First-principles data

LDA (VWN) run on BV₂ [P3̄m1, no. 164] finished: density of states within about 0.2 eV of the Fermi level = 0.767 states/eV per atom, mean Fermi velocity = 3.091 10⁵ m/s
PET-OMat-S (machine-learned potential) run on hafnium [P6/mmm, no. 191] finished: volume = 22.3 Å³/atom; vs experiment: Hf (P63/mmc): volume 22.38 Å³/atom (diffraction)
DFT (r2SCAN) run on lithium titanyl arsenate [Aem2, no. 39] finished: density = 3.69 g/cm³, energy above competing phases = 52 meV/atom, cohesive energy = 5.20 eV/atom
PET-OMat-S+D3(BJ) (machine-learned potential) run on wurtzite zinc oxide, (0001) in-plane biaxial strain of +1.5% finished: mean lattice thermal conductivity at 300 K = 44.91 W/(m K), lattice thermal conductivity across the c axis at 300 K = 42.68 W/(m K), lattice thermal conductivity along the c axis at 300 K = 49.38 W/(m K), mean lattice thermal conductivity at 300 K with a single isotope of each element = 49.30 W/(m K); vs experiment: unstrained ZnO (P63mc): thermal conductivity 54 W/(m K) (single crystal, along c, 300 K); unstrained ZnO (hexagonal, P63mc): thermal conductivity 54 W/(m K) (300 K, mean over crystal axes); unstrained ZnO (wurtzite, P63mc): thermal conductivity 60 W/(m K) (in the basal plane)
DFT (r2SCAN) run on SnMgYb [P6̄2m, no. 189] finished: net moment = 0.00 μB/atom
DFT (r2SCAN) run on Al₄Co₂Si [C2/m, no. 12] finished: energy of formation = -0.34 eV/atom
PBE+D3(BJ) run on 1T-PtSe2 [P-3m1], sheet, 4 layers finished: cleavage energy = 0.72 J/m2
DFT (PBE) run on Ca₄S₃O [Pm3̄m, no. 221] finished: hole mass (harmonic mean over directions) = 0.749 m_e